Crystal & Space group & Case & measured & Method & Remark & Resistivity from phonons at 300 K (in the basal plane) [μΩ cm] & Resistivity from phonons at 300 K (along c) [μΩ cm] & Electron-phonon coupling constant λ & Electrons' mean free path at 300 K [nm] \\
\hline
hcp Sc & P63/mmc & at 4.5 GPa & Sc (P63/mmc) at ambient pressure: resistivity = 70.9 μΩ cm (in the basal plane, 295 K, handbook value); Sc (α, hcp, P63/mmc) at ambient pressure: resistivity = 28.7 μΩ cm (along c, 298 K) & PBEsol & - & 59.74 & 23.22 & 0.546 & 2.267 \\
rock-salt LaS & Fm-3m & -1% biaxial strain in the (001) plane & unstrained LaS (NaCl type, Fm-3m): resistivity = 30 μΩ cm & r²SCAN & - & 16.52 & 18.03 & 0.427 & 6.908 \\
hcp cadmium & - & - & resistivity = 6.8 μΩ cm (in the basal plane, 298 K), resistivity = 7.79 μΩ cm (hexagonal, single crystal, along c, 273 K), electron–phonon coupling constant = 0.38 (hcp) & r²SCAN & doubtful: it relaxed to a cell whose proportions differ from the given one's by over 8% & 10.22 & 15.70 & 0.676 & 11.50 \\
rhombohedral ZrTiC & No. 160 & - & - & r²SCAN & - & 24.12 & 48.74 & 0.391 & 5.349 \\